Simulation summary

Q: What does HSE give for NaSrYH<sub>6</sub> (P3, trigonal)?
A: The calculated least direct gap is 4.73 eV and the calculated band gap with spin-orbit coupling is 4.06 eV.

Task: estimate the HSE result for BaSrZrSnO<sub>6</sub> (F-43m, cubic).
Answer: calculated least direct gap 6.09 eV, calculated band gap with spin-orbit coupling 6.09 eV, density 6.28 g/cm³ and energy above competing phases 19 meV/atom

Task: estimate the r²SCAN result for ZrMoO<sub>4</sub> (P2<sub>1</sub>/c, monoclinic).
Answer: calculated least direct gap 0.36 eV

Q: What does HSE give for o-LiBH<sub>4</sub>?
A: The calculated least direct gap is 8.38 eV.

Task: estimate the vdW-DF2 result for InF3 (R-3c).
Answer: calculated least direct gap 3.76 eV
In the lab, it shows a band gap of 8.2 eV.

Task: estimate the r²SCANh result for ordered ZnSe<sub>0.5</sub>S<sub>0.5</sub> (P-4m2, tetragonal).
Answer: calculated least direct gap 2.79 eV, calculated band gap with spin-orbit coupling 2.70 eV, density 4.76 g/cm³ and energy above competing phases 10 meV/atom

Task: estimate the PBE0 result for BaSrTi<sub>2</sub>O<sub>6</sub> (Fm-3m, cubic).
Answer: calculated least direct gap 4.05 eV
In the lab, BaSrTi2O6 (alloy, Pm-3m) shows a smallest direct gap of 3.96 eV (film, optical transmittance).

Q: What does HSE give for K4Pd(PO4)2 (C2/m)?
A: The calculated least direct gap is 4.08 eV and the calculated band gap with spin-orbit coupling is 4.03 eV.

Q: What does HSE give for MgNiBr<sub>4</sub> (R-3m, rhombohedral)?
A: The calculated least direct gap is 3.90 eV and the calculated band gap with spin-orbit coupling is 3.39 eV.

Q: What does SCAN give for NaCl-type SrSe?
A: The calculated least direct gap is 3.22 eV.
When it is measured, the smallest direct gap is 4.47 eV (NaCl structure, 2 K, at X).

Task: estimate the r²SCAN+U result for RbCe(CO<sub>3</sub>)<sub>2</sub> (C2/c, monoclinic).
Answer: calculated least direct gap 2.06 eV

Task: estimate the HSE result for NaBrO2·3H2O (P-1).
Answer: calculated least direct gap 3.98 eV and calculated band gap with spin-orbit coupling 3.86 eV

Q: What does GW (G0W0 from r²SCAN) give for Sr<sub>2</sub>Sc<sub>2</sub>O<sub>5</sub> (C2/m, monoclinic)?
A: The calculated least direct gap is 5.86 eV, the quasiparticle weight at valence top is 0.76, the quasiparticle weight at conduction bottom is 0.84, the calculated band gap with spin-orbit coupling is 5.80 eV and the calculated least direct gap with spin-orbit coupling is 5.86 eV.

Task: estimate the HSE result for ErBiO3 (Ibca) (remark: 4f levels left out).
Answer: calculated least direct gap 3.25 eV

Q: What does GW (G0W0 from r²SCAN) give for Rb<sub>4</sub>OBr<sub>2</sub> (I4/mmm, tetragonal)?
A: The calculated least direct gap is 2.56 eV, the quasiparticle weight at valence top is 0.73, the quasiparticle weight at conduction bottom is 0.86, the calculated band gap with spin-orbit coupling is 2.55 eV and the calculated least direct gap with spin-orbit coupling is 2.55 eV.

Q: What does HSE give for CF<sub>4</sub> (I-43m, cubic)?
A: The calculated least direct gap is 12.38 eV.

Q: What does r²SCAN+rVV10 give for Sn<sub>4</sub>SF<sub>6</sub> (Cmc2<sub>1</sub>, orthorhombic)?
A: The calculated least direct gap is 2.63 eV and the calculated band gap with spin-orbit coupling is 2.60 eV.

Q: What does HSE give for GeBrCl (P-1, triclinic)?
A: The calculated least direct gap is 3.59 eV and the calculated band gap with spin-orbit coupling is 3.31 eV.

Q: What does HSE give for Ag<sub>2</sub>CdSnTe<sub>2</sub>Se<sub>2</sub> (Fmm2, orthorhombic)?
A: The calculated least direct gap is 0.41 eV, the calculated band gap with spin-orbit coupling is 0.32 eV and the calculated least direct gap with spin-orbit coupling is 0.32 eV.

Task: estimate the HSE result for ordered Mg<sub>0.25</sub>Cd<sub>0.75</sub>Te (P-43m, cubic).
Answer: calculated least direct gap 1.99 eV

Q: What does r²SCAN+rVV10 give for Cs<sub>2</sub>CaCdP<sub>2</sub> (P-4m2, tetragonal)?
A: The calculated least direct gap is 1.48 eV.

Q: What does HSE give for PbGaF<sub>5</sub> (C2/c, monoclinic)?
A: The calculated least direct gap is 6.35 eV, the calculated band gap with spin-orbit coupling is 5.90 eV and the calculated least direct gap with spin-orbit coupling is 6.00 eV.

Q: What does r²SCAN0 give for cubic perovskite TlMnCl<sub>3</sub> (Pm-3m, cubic)?
A: The calculated least direct gap is 6.26 eV.

Q: What does HSE give for PrLaK2O4 (P2/m) (remark: 4f levels left out)?
A: The calculated least direct gap is 5.02 eV.

Task: estimate the HSE result for La<sub>3</sub>PtGa<sub>5</sub>O<sub>14</sub> (P321, trigonal).
Answer: calculated least direct gap 4.26 eV, calculated band gap with spin-orbit coupling 4.06 eV and calculated least direct gap with spin-orbit coupling 4.18 eV

Task: estimate the HSE result for LiGa(SeO<sub>4</sub>)<sub>2</sub> (C2/m, monoclinic).
Answer: calculated least direct gap 4.72 eV and calculated band gap with spin-orbit coupling 4.63 eV

Q: What does HSE give for KVP2O7 (P21/c)?
A: The calculated least direct gap is 3.23 eV.

Q: What does HSE give for La2Te2S (Ibam)?
A: The calculated least direct gap is 1.20 eV, the calculated band gap with spin-orbit coupling is 0.61 eV and the calculated least direct gap with spin-orbit coupling is 1.07 eV.

Task: estimate the HSE result for Bi<sub>8</sub>In<sub>2</sub>RhIrTa<sub>4</sub>O<sub>28</sub> (P1, triclinic).
Answer: calculated least direct gap 2.34 eV, calculated band gap with spin-orbit coupling 1.87 eV, density 9.06 g/cm³ and energy above competing phases 28 meV/atom

Q: What does GW (G0W0 from r²SCAN) give for SrGeTeO<sub>6</sub> (P312, trigonal)?
A: The calculated least direct gap is 6.32 eV, the quasiparticle weight at valence top is 0.78, the quasiparticle weight at conduction bottom is 0.84, the calculated band gap with spin-orbit coupling is 6.12 eV and the calculated least direct gap with spin-orbit coupling is 6.31 eV.

Task: estimate the HSE result for ordered ZnTe<sub>0.5</sub>Se<sub>0.5</sub> (P-4m2, tetragonal).
Answer: calculated least direct gap 1.98 eV
As measured, ZnTe0.5Se0.5 (alloy, F-43m) has a band gap of 2.12 eV.

Q: What does HSE give for Cs<sub>2</sub>CdTiS<sub>4</sub> (Fddd, orthorhombic)?
A: The calculated least direct gap is 3.51 eV and the calculated band gap with spin-orbit coupling is 3.33 eV.